Computed values

crystal	space group	lab value	theory	remark	result
MnFe3Te4	Cm	-	DFT (r2SCAN)	-	Neel temperature 510 K; mean field temperature 1070 K; Curie Weiss temperature -1030 K; magnon bandwidth 216 meV; fastest magnon speed 34 km/s
BaCu2(PO4)2·H2O	P212121	-	r2SCAN+U	-	Neel temperature 7.7 K; mean field temperature 22 K; Curie Weiss temperature -23 K; magnon bandwidth 13 meV; fastest magnon speed 4.5 km/s
TlOsBr6	C2/c	-	r2SCAN+rVV10	-	Neel temperature 88 K; mean field temperature 136 K; Curie Weiss temperature -233 K; magnon bandwidth 32 meV; fastest magnon speed 24 km/s; slowest magnon speed 8.7 km/s
Ti2Fe2Co2InAl	P-4m2	-	DFT (r2SCAN)	-	Neel temperature 702 K; mean field temperature 846 K; Curie Weiss temperature -28 K; magnon bandwidth 652 meV; fastest magnon speed 99 km/s; slowest magnon speed 75 km/s
orthorhombic LaFeO3	Pnma	Néel temperature = 740 K (bulk), Curie-Weiss temperature = -2000 K (very approximate, Curie-Weiss law poorly obeyed)	DFT (r2SCAN)	-	Neel temperature 663 K; mean field temperature 903 K; Curie Weiss temperature -831 K; magnon bandwidth 103 meV; fastest magnon speed 36 km/s
ZnMn2F6	Pnnm	-	r2SCAN+U	-	Neel temperature 16 K; mean field temperature 38 K; Curie Weiss temperature -36 K
Ag2NiMnO4	P2/m	-	r2SCAN+U	-	Neel temperature 79 K; mean field temperature 139 K; Curie Weiss temperature -39 K; magnon bandwidth 46 meV; fastest magnon speed 5.0 km/s
CrBe2	P63/mmc	-	DFT (r2SCAN)	With all its spins parallel, the crystal lies 369 meV per spin above this order in r2SCAN, which is far less than in the model. So its spins don't follow the model, and none of these values can be relied on; may be wrong, to judge by measurements	Neel temperature 3130 K; mean field temperature 4460 K; Curie Weiss temperature -4000 K; magnon bandwidth 920 meV; fastest magnon speed 250 km/s
BFO (BiFeO3)	R3m	BiFeO3 (R3c): Néel temperature = 643 K (bulk form); BiFeO3 (R3c): highest magnon energy = 72.5 meV (at 5 K, by inelastic neutron scattering, on co-aligned single crystals)	DFT (r2SCAN)	-	Neel temperature 666 K; mean field temperature 931 K; Curie Weiss temperature -947 K; magnon bandwidth 111 meV; fastest magnon speed 40 km/s
FeAl2Cl8	C2/m	-	r2SCAN+U+rVV10	-	Neel temperature 1.3 K; mean field temperature 1.8 K; Curie Weiss temperature -1.9 K; magnon bandwidth 0.24 meV; fastest magnon speed 0.17 km/s; slowest magnon speed 0.10 km/s
Hf2VAuN	P4/mmm	-	DFT (r2SCAN)	-	Neel temperature 513 K; mean field temperature 888 K; Curie Weiss temperature -515 K; magnon bandwidth 290 meV; fastest magnon speed 110 km/s; slowest magnon speed 45 km/s
Co2PdGe2	P4/mbm	-	DFT (r2SCAN)	-	Neel temperature 101 K; mean field temperature 133 K; magnon bandwidth 265 meV
Y2MnN3	Immm	-	DFT (r2SCAN)	-	Neel temperature 474 K; mean field temperature 1100 K; Curie Weiss temperature -1160 K; magnon bandwidth 167 meV; fastest magnon speed 69 km/s
NiSbAsO6	P-31c	-	r2SCAN+U	-	Neel temperature 16 K; mean field temperature 22 K; Curie Weiss temperature -22 K; magnon bandwidth 5.8 meV; fastest magnon speed 3.8 km/s
PdZrF6	R-3	-	DFT (r2SCAN)	-	Neel temperature 17 K; mean field temperature 23 K; Curie Weiss temperature -28 K; magnon bandwidth 6.5 meV; fastest magnon speed 4.5 km/s
AgVS2	P63/mmc	-	DFT (r2SCAN)	With all its spins parallel, the crystal lies 24 meV per spin above this order in r2SCAN, which is far less than in the model. So its spins don't follow the model, and none of these values can be relied on	Neel temperature 134 K; mean field temperature 369 K; Curie Weiss temperature -1180 K; magnon bandwidth 502 meV; fastest magnon speed 210 km/s; slowest magnon speed 100 km/s
Ag3Mn(PO4)2	P-1	-	r2SCAN+U	-	Neel temperature 5.0 K; mean field temperature 12 K; Curie Weiss temperature -13 K; magnon bandwidth 1.6 meV; fastest magnon speed 1.2 km/s; slowest magnon speed 0.11 km/s
Rb3CoCl5	I4/mcm	Néel temperature = 1.14 K (tetragonal, specific heat)	r2SCAN+U+rVV10	-	Neel temperature 0.51 K; mean field temperature 0.70 K; Curie Weiss temperature -0.51 K; magnon bandwidth 0.14 meV; fastest magnon speed 0.095 km/s; slowest magnon speed 0.05 km/s
FrRhF6	R-3	-	DFT (r2SCAN)	-	Neel temperature 6.1 K; mean field temperature 8.6 K; Curie Weiss temperature -8.8 K; magnon bandwidth 2.3 meV; fastest magnon speed 1.1 km/s
AuCrO4	P21/m	-	r2SCAN+U	-	Neel temperature 6.0 K; mean field temperature 23 K; Curie Weiss temperature -17 K; magnon bandwidth 69 meV; fastest magnon speed 37 km/s
cobalt(III) fluoride (CoF3)	C2/c	CoF3 (rhombohedral): Néel temperature = 460 K (G-type)	r2SCAN+U	-	Neel temperature 373 K; mean field temperature 525 K; Curie Weiss temperature -563 K; magnon bandwidth 68 meV; fastest magnon speed 23 km/s
CuSnTeO6	C2/c	-	r2SCAN+U	-	Neel temperature 8.6 K; mean field temperature 16 K; Curie Weiss temperature -13 K; magnon bandwidth 9.3 meV; fastest magnon speed 7.5 km/s; slowest magnon speed 1.2 km/s
LiCu2BP2O8(OH)2	P212121	-	r2SCAN+U	-	Neel temperature 7.4 K; mean field temperature 17 K; Curie Weiss temperature -8.2 K; magnon bandwidth 11 meV; fastest magnon speed 1.5 km/s; slowest magnon speed 1.1 km/s
Ag2Cr2AsS6	C2/m	-	DFT (r2SCAN)	-	Neel temperature 580 K; mean field temperature 1050 K; Curie Weiss temperature 1050 K; magnon bandwidth 323 meV